{"formula": "ScGaN₂", "sg": "#166", "case": "at the lattice parameters of ScInN₂", "xc": "PBEsol", "calculated minimum direct band gap [eV]": 1.828}
{"formula": "RbLuMg2Se4", "sg": "R-3m", "xc": "r2SCAN+rVV10", "volumetric mass density [g/cm³]": 4.69, "cohesive energy of the solid [eV/atom]": 4.16}
{"formula": "Sc₃Rh₂PtSn₃", "sg": "#189", "xc": "r²SCAN", "volumetric mass density [g/cm³]": 8.66, "cohesive energy of the solid [eV/atom]": 5.21, "total density of states (TDOS) at E_F [per eV per atom]": 0.319}
{"formula": "CaCuN", "sg": "P4/mmm", "xc": "r²SCAN", "ΔH_f [eV/atom]": -0.6}
{"formula": "MoTeSe", "sg": "#187", "xc": "HSE06", "calculated smallest direct gap [eV]": 0.93}
{"formula": "barium uranate(IV)", "sg": "#62", "xc": "r2SCAN+rVV10", "volumetric mass density [g/cm³]": 8.24, "energy relative to competing phases [meV atom⁻¹]": -34, "cohesive energy of the solid [eV/atom]": 6.80, "experiment": "BaUO3 (cubic perovskite, Pm-3m): density 8.25 g/cm³"}
{"formula": "manganese disulfide", "sg": "#58", "xc": "HSE06", "calculated electronic band gap [eV]": 1.1, "experiment": "MnS2 (Pa-3): band gap 2.0 eV (approximate value quoted from Zhou et al.)"}
{"formula": "Janus SnSSe", "sg": "#156", "case": "freestanding sheet, 4-layer-thick film", "xc": "PBE+D3(BJ)", "cleaving energy [J/m²]": 0.4}